DFT results

| Formula | Space group | System | measured | Functional | Remark | Volume per atom [Å^3/atom] |
|---|---|---|---|---|---|---|
| trigonal Nb₂Mo₃Ni₇P₁₁S₂ | P3m1, #156 | - | - | DFT (r2SCAN) | - | 14.0 |
| monoclinic Ga(NH₃)₂F₃ | C2/m, #12 | - | - | r²SCAN+D4 | - | 8.0 |
| Cu2CdSnS4 | Aem2 | - | - | DFT (r2SCAN) | - | 21.4 |
| HfGe2 | Cmcm | - | volume 18.03 Å³/atom (diffraction) | DFT-PBEsol | - | 17.5 |
| orthorhombic BaP | Pbca, #61 | - | - | r²SCAN+rVV10 | - | 32.4 |
| Li3AgI4 | Amm2 | - | - | PET-OMat-S (machine-learned potential) | - | 34.1 |
| monoclinic Mg₃InSn | P2₁/m, #11 | - | - | DFT (r2SCAN) | - | 23.4 |
| Ti3Ga2N | P4132 | - | - | DFT (r2SCAN) | - | 13.3 |
| monoclinic Tl₂LaHoS₄ | P2/m, #10 | - | - | r²SCAN+rVV10 | - | 27.1 |
| orthorhombic Sc₄Nb₃Se | Cmmm, #65 | - | - | HISS | - | 21.1 |
| hexagonal AuCu₃ | P6₃/mmc, #194 | - | AuCu3 (Pm-3m): volume 13.08 Å³/atom (diffraction) | mBEEF | - | 12.7 |
| orthorhombic HfTiRh₆In₄ | Amm2, #38 | -2% biaxial strain in the (001) plane | - | PET-MAD-S 1.6 (machine-learned potential) | doubtful: it relaxed to a cell whose proportions differ from the given one's by over 8% | 16.1 |